Experimental results

Zr2Cu (I4/mmm, 6 atoms per cell, X-ray powder diffraction) | measured | unit cell volume 116 Å³
PrN (Fm-3m, Z = 4, diffraction) | measured | unit cell volume 137 Å³
H6C6N3Cl (P21/c, Z = 4, 298 K, diffraction) | measured | unit cell volume 718 Å³
SnSe (orthorhombic Pnma layered, Pnma, Z = 4, 295 K, earlier experimental crystal structure) | measured | unit cell volume 212 Å³
Ni3Sn (Pm-3m, Z = 1, single crystal, single-crystal X-ray diffraction) | measured | unit cell volume 52 Å³
Tl2Cu2SnS4 (Ibam, 36 atoms per cell, 175 K, diffraction) | measured | unit cell volume 813 Å³
BaGePt (P213, 12 atoms per cell, diffraction) | measured | unit cell volume 307 Å³
BaCa4Co2N4 (P4/ncc, Z = 4, 295 K, diffraction) | measured | unit cell volume 850 Å³
Sr(ZnAs)2 (P-3m1, 5 atoms per cell, powder X-ray diffraction) | measured | unit cell volume 112 Å³
NaMoO2 (α-NaFeO2 type, R-3m, hexagonal axes, Z = 3) | measured | unit cell volume 126 Å³
Mo3Pt (A15, Pm-3n, Z = 2) | measured | unit cell volume 124 Å³
URhSi (orthorhombic TiNiSi type, Pnma, Z = 4, Pnma setting) | measured | unit cell volume 216 Å³